DFT results

crystal & symmetry & case & functional & remark & result & expt. \\
\hline
fct FePt & - & - & HISS & - & density of states N(E) averaged over approximately E$_F$ ± 0.2 eV 0.289 states/eV per atom; spin polarization near the Fermi level -38.56 %; largest local magnetic moment (spin contribution) 3.534 μB & ordered moment = 2.8 μB (for Fe, by neutron diffraction, on a bulk sample) \\
CrHf$_2$S$_4$ & C2/m & - & DFT (r2SCAN) & - & Cr 3d orbital occupancy per atom 4.9; occupied Cr 3d band center relative to the Fermi level -2.34 eV; Hf 5d orbital occupancy per atom 2.9; S 3p orbital occupancy per atom 4.6; occupied S 3p band center relative to the Fermi level -4.89 eV & - \\
NiRb$_2$Se$_4$Ta & Fddd & - & r²SCAN+rVV10 & - & mean Rb Bader volume 28.9 Å^3; mean Ni Bader volume 14.5 Å^3; mean Ta Bader volume 16.1 Å^3; mean Se Bader volume 37.5 Å^3 & - \\
CaMg2SbAs & P3m1 & electrons & r²SCAN + spin-orbit coupling & - & Seebeck coefficient S at T = 900 K and doping concentration 1e+18 cm⁻³ -677 μV K⁻¹; Seebeck coefficient S at T = 900 K and doping concentration 1e+19 cm⁻³ -483 μV K⁻¹; Seebeck coefficient S at T = 900 K and doping concentration 1e+20 cm⁻³ -287 μV K⁻¹; Seebeck coefficient S at T = 900 K and doping concentration 1e+21 cm⁻³ -109 μV K⁻¹ & - \\
Ag$_3$Mg$_2$Pt & P2/m & - & HISS & - & calculated energy gap 0.0 eV & - \\
Ag$_2$Al$_2$STe$_3$ & C2 & Si-for-Al substitution, growth conditions giving the lowest defect formation energy & r²SCAN+rVV10 with HSE06 band edges & - & energy of defect formation with the Fermi level at the gap centre 0.81 eV & - \\
PdScZn(010) surface & Cmcm & terminated by half a layer of Zn over Pd & DFT (r2SCAN) & - & out-of-plane displacement of outer zinc atoms (positive away from the slab centre) -0.12 Å & - \\
B$_3$FrH$_{12}$Sr & P2$_1$2$_1$2 & - & DFT (r2SCAN) & - & V$_{zz}$(Fr) 7.03 ×10²¹ V/m²; francium electric field gradient (EFG) asymmetry parameter 0.58; V$_{zz}$(Sr) 0.82 ×10²¹ V/m²; strontium electric field gradient (EFG) asymmetry parameter 0.35; magnitude of C$_Q$(Sr) 6.02 MHz; Sr NQR frequency ν$_{NQR}$ (highest line) 0.993 MHz & - \\
SiSn & P63mc & +2% biaxial strain in the (0001) plane & PET-OMAD-S (machine-learned potential) & - & frequency of the lowest Γ-point optical mode (negative values denote imaginary frequencies) 28.10 cm^-1 & - \\
B$_2$Ni$_3$O$_6$ kotoite & - & - & r²SCAN+U & - & energy above the hull (EAH) 0.0 meV per atom; density 4.86 g/cm³ & - \\
Ir$_2$RhSc$_4$(0001) surface & R$\bar{3}$m & 7.3 Å thick & HSE12s & doubtful: it includes the strain energy of another functional's geometry & γ$_{surf}$ 1.2 J m⁻² & - \\
alpha-MoO$_3$ & Pnma & - & r²SCAN+rVV10 & - & average linear thermal expansivity at T = 300 K 15.9 ×10⁻⁶ K⁻¹; mode-averaged Grüneisen parameter ⟨γ⟩ at T = 300 K 0.75; thermal pressure slope α$_V$·K$_T$ at 300 K 1.8 MPa/K; relative volume increase due to zero-point motion 0.66 % of volume; equilibrium volume at 300 K 12.57 Å³ per atom; density ρ at T = 300 K 4.75 g/cm³ & volume = 12.69 Å³/atom (diffraction), density = 4.696 g/cm³ (299 K) \\